DFT results

With r2SCAN, we obtain for Ca3SiN3F (C2/c) a B/G of 1.56, a longitudinal sound velocity vL of 7.52 km/s, a vt of 4.42 km/s, an average speed of sound of 4.90 km/s, a Debye temperature TD of 609 K and an amorphous limit of the lattice thermal conductivity of 1.6 W/(m·K).
With r2SCAN, we obtain for pekovite (B₂O₈Si₂Sr) a B/G of 1.57, a longitudinal sound velocity vL of 7.33 km/s, a vt of 4.31 km/s, an average speed of sound of 4.78 km/s, a Debye temperature TD of 637 K and an amorphous limit of the lattice thermal conductivity of 1.8 W/(m·K).
Calculations on CoLuSn (No. 62) with r2SCAN (remark: metallic, and in good metals electrons carry most of the heat) yield a B/G of 1.56, a longitudinal sound velocity vL of 3.91 km/s, a vt of 2.30 km/s, an average speed of sound of 2.55 km/s, a Debye temperature TD of 280 K and an amorphous limit of the lattice thermal conductivity of 0.65 W/(m·K).
With r2SCAN+rVV10, we obtain for Cu₂GaInTe₄ (No. 82) a B/G of 2.24, a longitudinal sound velocity vL of 3.81 km/s, a vt of 2.01 km/s, an average speed of sound of 2.25 km/s, a Debye temperature TD of 220 K and an amorphous limit of the lattice thermal conductivity of 0.47 W/(m·K).
Calculations on NbRu₄V₃ (No. 123) with r2SCAN (remark: metallic, and in good metals electrons carry most of the heat) yield a B/G of 2.60, a longitudinal sound velocity vL of 6.29 km/s, a vt of 3.17 km/s, an average speed of sound of 3.55 km/s, a Debye temperature TD of 439 K and an amorphous limit of the lattice thermal conductivity of 1.2 W/(m·K).
With r2SCAN+rVV10, we obtain for As₂K₂Si (No. 72) a B/G of 2.16, a longitudinal sound velocity vL of 3.76 km/s, a vt of 2.01 km/s, an average speed of sound of 2.25 km/s, a Debye temperature TD of 218 K and an amorphous limit of the lattice thermal conductivity of 0.46 W/(m·K).
Calculations on GeRuSe (No. 31) with r2SCAN yield a B/G of 1.42, a longitudinal sound velocity vL of 5.77 km/s, a vt of 3.47 km/s, an average speed of sound of 3.84 km/s, a Debye temperature TD of 442 K and an amorphous limit of the lattice thermal conductivity of 1.1 W/(m·K).
With r2SCAN, we obtain for arsenopyrite-type RuSbTe (No. 14) a B/G of 1.46, a longitudinal sound velocity vL of 5.10 km/s, a vt of 3.05 km/s, an average speed of sound of 3.37 km/s, a Debye temperature TD of 357 K and an amorphous limit of the lattice thermal conductivity of 0.79 W/(m·K).
With r2SCAN, we obtain for AgZn₃Zr₁₂ (No. 123) (remark: metallic, and in good metals electrons carry most of the heat) a B/G of 2.39, a longitudinal sound velocity vL of 4.65 km/s, a vt of 2.41 km/s, an average speed of sound of 2.70 km/s, a Debye temperature TD of 293 K and an amorphous limit of the lattice thermal conductivity of 0.70 W/(m·K).
Calculations on Sr3Ga2Si2 (Immm) with r2SCAN (remark: metallic, and in good metals electrons carry most of the heat) yield a B/G of 1.31, a longitudinal sound velocity vL of 4.87 km/s, a vt of 2.99 km/s, an average speed of sound of 3.30 km/s, a Debye temperature TD of 328 K and an amorphous limit of the lattice thermal conductivity of 0.67 W/(m·K).
Calculations on ordered Mg₀.₂Cd₀.₈S (No. 160) with r2SCAN+rVV10 yield a B/G of 3.72, a longitudinal sound velocity vL of 4.44 km/s, a vt of 1.98 km/s, an average speed of sound of 2.23 km/s, a Debye temperature TD of 229 K and an amorphous limit of the lattice thermal conductivity of 0.55 W/(m·K).
With r2SCAN, we obtain for Cu₂RhY₂ (No. 12) (remark: metallic, and in good metals electrons carry most of the heat) a B/G of 3.35, a longitudinal sound velocity vL of 4.19 km/s, a vt of 1.93 km/s, an average speed of sound of 2.18 km/s, a Debye temperature TD of 240 K and an amorphous limit of the lattice thermal conductivity of 0.62 W/(m·K).
With r2SCAN, we obtain for Ga₃Ge₂La₃Zn (No. 189) (remark: metallic, and in good metals electrons carry most of the heat) a B/G of 2.74, a longitudinal sound velocity vL of 3.90 km/s, a vt of 1.93 km/s, an average speed of sound of 2.17 km/s, a Debye temperature TD of 227 K and an amorphous limit of the lattice thermal conductivity of 0.53 W/(m·K).
Calculations on Ba₂FeIr₃O₁₂ (No. 166) with r2SCAN yield a B/G of 1.70, a longitudinal sound velocity vL of 5.41 km/s, a vt of 3.11 km/s, an average speed of sound of 3.45 km/s, a Debye temperature TD of 433 K and an amorphous limit of the lattice thermal conductivity of 1.1 W/(m·K).
Calculations on ClO₄RbSZn (No. 14) with r2SCAN yield a B/G of 1.73, a longitudinal sound velocity vL of 3.31 km/s, a vt of 1.89 km/s, an average speed of sound of 2.10 km/s, a Debye temperature TD of 238 K and an amorphous limit of the lattice thermal conductivity of 0.57 W/(m·K).
With r2SCAN, we obtain for Rh₄Sr₃Zn₂ (No. 12) (remark: metallic, and in good metals electrons carry most of the heat) a B/G of 2.59, a longitudinal sound velocity vL of 4.10 km/s, a vt of 2.07 km/s, an average speed of sound of 2.32 km/s, a Debye temperature TD of 246 K and an amorphous limit of the lattice thermal conductivity of 0.58 W/(m·K).
Calculations on CoFe₂Ga (No. 123) with r2SCAN (remark: metallic, and in good metals electrons carry most of the heat) yield a B/G of 2.15, a longitudinal sound velocity vL of 5.57 km/s, a vt of 2.98 km/s, an average speed of sound of 3.33 km/s, a Debye temperature TD of 433 K and an amorphous limit of the lattice thermal conductivity of 1.2 W/(m·K).
Calculations on ordered InSb₀.₁₂₅As₀.₈₇₅ (No. 216) with r2SCAN+rVV10 yield a B/G of 2.12, a longitudinal sound velocity vL of 4.09 km/s, a vt of 2.20 km/s, an average speed of sound of 2.46 km/s, a Debye temperature TD of 238 K and an amorphous limit of the lattice thermal conductivity of 0.50 W/(m·K).
Calculations on La3Pd7Sb4 (C2/m) with r2SCAN (remark: metallic, and in good metals electrons carry most of the heat) yield a B/G of 3.05, a longitudinal sound velocity vL of 4.07 km/s, a vt of 1.94 km/s, an average speed of sound of 2.19 km/s, a Debye temperature TD of 234 K and an amorphous limit of the lattice thermal conductivity of 0.57 W/(m·K).
Calculations on Mg₇Rh₃ (No. 12) with r2SCAN (remark: metallic, and in good metals electrons carry most of the heat) yield a B/G of 2.32, a longitudinal sound velocity vL of 5.02 km/s, a vt of 2.63 km/s, an average speed of sound of 2.94 km/s, a Debye temperature TD of 340 K and an amorphous limit of the lattice thermal conductivity of 0.86 W/(m·K).
With r2SCAN, we obtain for Cs2NaLuF6 (Fm-3m) a B/G of 1.82, a longitudinal sound velocity vL of 3.57 km/s, a vt of 2.01 km/s, an average speed of sound of 2.24 km/s, a Debye temperature TD of 254 K and an amorphous limit of the lattice thermal conductivity of 0.61 W/(m·K).
Calculations on Y2RuSi2 (C2/m) with r2SCAN (remark: metallic, and in good metals electrons carry most of the heat) yield a B/G of 1.64, a longitudinal sound velocity vL of 5.90 km/s, a vt of 3.43 km/s, an average speed of sound of 3.80 km/s, a Debye temperature TD of 418 K and an amorphous limit of the lattice thermal conductivity of 0.97 W/(m·K).
Calculations on ordered Mg₀.₂Zn₀.₈Pd (No. 123) with r2SCAN (remark: metallic, and in good metals electrons carry most of the heat) yield a B/G of 2.66, a longitudinal sound velocity vL of 4.79 km/s, a vt of 2.40 km/s, an average speed of sound of 2.69 km/s, a Debye temperature TD of 330 K and an amorphous limit of the lattice thermal conductivity of 0.91 W/(m·K).
With r2SCAN, we obtain for CoIrTa (No. 194) (remark: metallic, and in good metals electrons carry most of the heat) a B/G of 2.13, a longitudinal sound velocity vL of 5.10 km/s, a vt of 2.74 km/s, an average speed of sound of 3.06 km/s, a Debye temperature TD of 379 K and an amorphous limit of the lattice thermal conductivity of 1.0 W/(m·K).
With r2SCAN+rVV10, we obtain for LaSbTe (No. 62) a B/G of 1.57, a longitudinal sound velocity vL of 3.88 km/s, a vt of 2.28 km/s, an average speed of sound of 2.53 km/s, a Debye temperature TD of 239 K and an amorphous limit of the lattice thermal conductivity of 0.47 W/(m·K). As measured, LaSbTe (P4/nmm) has a Debye temperature of 244.5 K (calorimetric, low-temperature C/T against T^2 fit).
With r2SCAN, we obtain for B₂InRu₅Zr₂ (No. 127) (remark: metallic, and in good metals electrons carry most of the heat) a B/G of 2.15, a longitudinal sound velocity vL of 6.19 km/s, a vt of 3.32 km/s, an average speed of sound of 3.70 km/s, a Debye temperature TD of 458 K and an amorphous limit of the lattice thermal conductivity of 1.2 W/(m·K).
Calculations on Ga₂Ge₄Ir₄Sr (No. 121) with r2SCAN yield a B/G of 1.72, a longitudinal sound velocity vL of 5.01 km/s, a vt of 2.87 km/s, an average speed of sound of 3.19 km/s, a Debye temperature TD of 361 K and an amorphous limit of the lattice thermal conductivity of 0.87 W/(m·K).
Calculations on BGGS (No. 1) with r2SCAN yield a B/G of 1.93, a longitudinal sound velocity vL of 3.97 km/s, a vt of 2.20 km/s, an average speed of sound of 2.45 km/s, a Debye temperature TD of 254 K and an amorphous limit of the lattice thermal conductivity of 0.56 W/(m·K).
With r2SCAN, we obtain for CIn₂La₆ (No. 225) (remark: metallic, and in good metals electrons carry most of the heat) a B/G of 1.54, a longitudinal sound velocity vL of 3.42 km/s, a vt of 2.02 km/s, an average speed of sound of 2.24 km/s, a Debye temperature TD of 213 K and an amorphous limit of the lattice thermal conductivity of 0.42 W/(m·K).
Calculations on C₃Ge₂N₃Ti₈ (No. 164) with r2SCAN (remark: metallic, and in good metals electrons carry most of the heat) yield a B/G of 1.43, a longitudinal sound velocity vL of 8.64 km/s, a vt of 5.19 km/s, an average speed of sound of 5.74 km/s, a Debye temperature TD of 760 K and an amorphous limit of the lattice thermal conductivity of 2.1 W/(m·K).
Calculations on ordered Ba₁.₅Sr₀.₅Si (No. 26) with r2SCAN yield a B/G of 1.93, a longitudinal sound velocity vL of 3.13 km/s, a vt of 1.74 km/s, an average speed of sound of 1.93 km/s, a Debye temperature TD of 172 K and an amorphous limit of the lattice thermal conductivity of 0.33 W/(m·K).
Calculations on CuPt-ordered In₀.₅Ga₀.₅P (No. 160) with r2SCAN yield a B/G of 1.76, a longitudinal sound velocity vL of 5.45 km/s, a vt of 3.10 km/s, an average speed of sound of 3.45 km/s, a Debye temperature TD of 361 K and an amorphous limit of the lattice thermal conductivity of 0.80 W/(m·K).